Computed values

With HSE06 hybrid DFT, we obtain for cubic Hg₆CdAs₄Br₆ (space group Pa-3) a theoretical least direct gap of 2.46 eV.

With r²SCAN+D4, we obtain for tetragonal Cs₂SeI₄ (space group I4/mmm) (-1.5% biaxial strain in the (001) plane) a static dielectric constant of 7.

Calculations on antiperovskite Cr₃PtN with r2SCAN meta-GGA (remark: not the ground state; doubtful) yield a density of states within about 0.4 eV of the Fermi level of 1.220 states/eV per atom.

With r²SCAN+U shifted to the HSE06 gap, we obtain for triclinic Mn₂Si₄O₁₁ (space group P-1) an onset of direct absorption at 1 per μm of 3.96 eV, a theoretical onset above band gap of 0.14 eV, an onset of direct absorption at 10 per μm of 4.16 eV, a direct absorption at 589 nm of 0.00 per μm and an efficiency of an ideal solar cell 0.5 μm thick by direct absorption of 0.0 %.

With SevenNet-0 (machine-learned potential), we obtain for monoclinic Mn₂HfGeN₄ (space group Cm) (remark: not the ground state; without LO-TO splitting) a highest zone-center phonon frequency of 699 cm-1.

Calculations on orthorhombic ScAsS₃ (space group Pnma) with r²SCAN and r²SCAN+rVV10 yield a static dielectric constant of 16.

As measured, Cd0.4Zn0.6O (alloy, wurtzite, P63mc) has an optical gap of 2.95 eV (direct, electrodeposited polycrystalline film, optical transmission). Calculations on monoclinic ordered Cd₀.₄Zn₀.₆O (space group Cm) with evGW@r²SCAN yield a theoretical smallest direct gap of 1.567 eV.

With r²SCAN+rVV10, we obtain for monoclinic RbUO₃I (space group P2₁/m) a hole mass (at 6° from a) of 0.99 m_e, a hole mass (along b) of 2.3 m_e and a hole mass (at 6° from the normal to the ab plane) of 8.3 m_e.

With r²SCAN+rVV10 with HSE06 band edges, we obtain for ScPt₃(110) on GdScO₃(001) (remark: this method failed a lab check: a barrier's change between two metals on one substrate; 4f levels left out) an electron barrier of 3.60 eV and a hole barrier of 2.68 eV.

Calculations on LaSc2Pd2 (space group I4/mmm) with r2SCAN meta-GGA yield a resistivity times mean free path along worst axis of 14.8 ×10⁻¹⁶ Ω m².

Calculations on MnIn2I8 (space group C2/m) with r²SCAN+U+rVV10 shifted to the HSE06 gap yield a refractive index at 589 nm (along b) of 2.18, a refractive index at 589 nm (at 34° from a) of 2.29 and a refractive index at 589 nm (at 33° from c) of 2.32.

With r²SCAN with spin–orbit coupling, we obtain for electrons in CaC2-III (space group C2/m) a highest power factor over relaxation time (300 K) of 7.9 ×10¹⁰ W/(m K² s), a highest power factor over relaxation time (600 K) of 22 ×10¹⁰ W/(m K² s) and a highest power factor over relaxation time (900 K) of 39 ×10¹⁰ W/(m K² s).

With r²SCAN+rVV10, we obtain for melt-quenched amorphous ZrYTiOx (Zr:Y:Ti = 59:35:6) (remark: a learned potential made the glass; this method failed its lab check; its conductivities tend to be low) a Allen-Feldman thermal conductivity (600 K) of 1.16 W/(m K).

Calculations on RbPbCuBr4 (space group P21/m) with r²SCAN+rVV10 yield a mean Bader charge (Rb) of 0.86 e, a mean Bader charge (Pb) of 1.22 e, a mean Bader charge (Cu) of 0.50 e and a mean Bader charge (Br) of -0.64 e.

With r2SCAN meta-GGA, we obtain for Rb2CaNpO6 (space group Fm-3m) an absorption of a small sphere in water (400 to 700 nm) of 8.3 μm²/μm³ and an absorption of a small sphere in water (700 to 1350 nm) of 0.81 μm²/μm³.

In the lab, YNiGa2 (Cmcm) shows a volume of 17.18 Å³/atom (diffraction). With r2SCAN meta-GGA, we obtain for orthorhombic YNiGa₂ (space group Cmmm) a volume of 18 Å³/atom.